Computed values

211 MAX phase Ti2AlC | r2SCAN | shear modulus: 123 GPa | elastic modulus (E): 289 GPa; vs experimental value: shear modulus 118 GPa (polycrystal, ultrasonic speeds of sound), Young's modulus 277 GPa (polycrystal, ultrasonic speeds of sound)
CaTa6C3S6 (space group C2/m) | r2SCAN | shear modulus: 59.9 GPa | elastic modulus (E): 149 GPa | lateral contraction ratio ν: 0.24 | ρ: 8.20 g/cm^3 | modulus of hydrostatic compression: 91.2 GPa | universal anisotropy index A^U: 1.2
trigonal B4 Dy1 Fe3 O12 (space group P3121, no. 152) | r²SCAN+U | shear modulus: 69.8 GPa | elastic modulus (E): 184 GPa | lateral contraction ratio ν: 0.32 | ρ: 4.74 g/cm^3 | modulus of hydrostatic compression: 161 GPa | universal anisotropy index A^U: 0.76
tetragonal Ag1 In5 Se8 (space group P-42m, no. 111) | r²SCAN+rVV10 | shear modulus: 15 GPa | elastic modulus (E): 40 GPa
tetragonal Cu1 Ni1 Sn4 (space group P4/mmm, no. 123) | r2SCAN | shear modulus: 23.9 GPa | elastic modulus (E): 65.4 GPa | lateral contraction ratio ν: 0.37 | ρ: 7.84 g/cm^3 | modulus of hydrostatic compression: 82.3 GPa | universal anisotropy index A^U: 0.78
cubic Mg1 Ru4 Si3 (space group Im-3m, no. 229) | r2SCAN | shear modulus: 137 GPa | elastic modulus (E): 347 GPa
orthorhombic Ba1 K1 Mo1 Nb1 O6 (space group Fddd, no. 70) | r2SCAN | shear modulus: 112 GPa | elastic modulus (E): 279 GPa
tetragonal Mg3 Y4 Zn1 (space group P4/mmm, no. 123) | r2SCAN | shear modulus: 29.0 GPa | elastic modulus (E): 72.3 GPa | lateral contraction ratio ν: 0.25 | ρ: 3.88 g/cm^3 | modulus of hydrostatic compression: 47.5 GPa | universal anisotropy index A^U: 1.9
Y3AgAl3Si2 (space group P-62m) | r2SCAN | shear modulus: 53.6 GPa | elastic modulus (E): 134 GPa | lateral contraction ratio ν: 0.25 | ρ: 4.75 g/cm^3 | modulus of hydrostatic compression: 90.2 GPa | universal anisotropy index A^U: 0.68
trigonal Al1 Co1 Fe7 Nb3 (space group P3m1, no. 156) | r2SCAN | shear modulus: 85.2 GPa | elastic modulus (E): 220 GPa | lateral contraction ratio ν: 0.29 | ρ: 7.83 g/cm^3 | modulus of hydrostatic compression: 174 GPa | universal anisotropy index A^U: 0.10
rhombohedral Ni1 Pt2 Zn4 (space group R-3m, no. 166) | r2SCAN | shear modulus: 24.6 GPa | elastic modulus (E): 69.8 GPa | lateral contraction ratio ν: 0.42 | ρ: 11.5 g/cm^3 | modulus of hydrostatic compression: 148 GPa | universal anisotropy index A^U: 1.8
ZrSn2O4 (space group P21/c) | r²SCAN+rVV10 | shear modulus: 44 GPa | elastic modulus (E): 106 GPa